γ′-TiCo3 was studied in PBEsol+DMFT, where its electronic heat capacity coefficient γ equals 25.100 mJ/(mol K²).
Within DFT-r2SCAN, Ta2AlC MAX phase in P63/mmc is found to have a heat capacity at constant pressure at 300 K of 82.8 J/(mol K), a specific heat at 300 K of 0.206 J/(g K) and an electrons part of heat capacity of 0.8 J/(mol K). As measured, it has a heat capacity of 93.6 J/(mol K) (polycrystal, 298 K, experiment).